Computed values

According to r²SCAN, Al2O3 (aluminum oxide) (Cmc2_1) (biaxially strained by +2% in the (001) plane) has a lowest zone-centre optic mode frequency (negative when imaginary) of 174.6 cm⁻¹, a directionally averaged lattice thermal conductivity κL at 300 K of 41.08 W/mK and a lattice thermal conductivity (κxx + κyy + κzz)/3 at 300 K with one isotope per element of 41.17 W/mK. Experiment gives unstrained Al2O3 (α, R-3c) a thermal conductivity of 36 W/(m K) (300 K).

According to PET-OMat-S (machine-learned potential), CdZn3Se2Te2 (R3m) has a lowest zone-centre optic mode frequency (negative when imaginary) of 27.32 cm⁻¹.

According to mTASK, ilmenite-type MgGeO3 (under uniaxial strain of -1% in the [0001] direction) has a calculated minimum direct band gap of 6.429 eV. As measured, unstrained MgGeO3 (Pbca) has an optical gap of 5.68 eV (polycrystal, 295 K, diffuse reflectance).

At the r²SCAN level, Y2O2(CO3) (C2/c) shows an effective mass of holes at 19° to the a-axis of 3.6 m_e, a hole effective mass along b of 4.5 m_e and a mh* (19° from c*) of 5.0 m_e.

According to vdW-DF3-opt2, a substitutional strontium impurity at the barium site (Sr_Ba) (site 2 of 2) in Ba3Cu4P4 (barium copper phosphide) (P-3m1) (1/9 substitution) (remark: doubtful: it includes the strain energy of another functional's geometry) has a substitutional energy of -0.15 eV.

At the r²SCAN level, La2Ni2Ge3 (lanthanum nickel germanide) (Cmcm) shows an average La Bader charge of 1.41 e, an average Ni Bader charge of -0.26 e and an average Ge Bader charge of -0.77 e.

At the r²SCAN level, HfRh6SiP3 (P-6) shows a real part ε1 of the complex permittivity for 633 nm light of 11 and an optical dielectric constant (imaginary part, 633 nm) of 22.

At the r²SCAN level, intermetallic Sc2Pt4Ga3 (C2/m) shows a lightness (L*) of 78, a color coordinate a* of 0.00, a yellowness (b*) of 10 and a chroma in the CIE L*a*b* colour space of 10.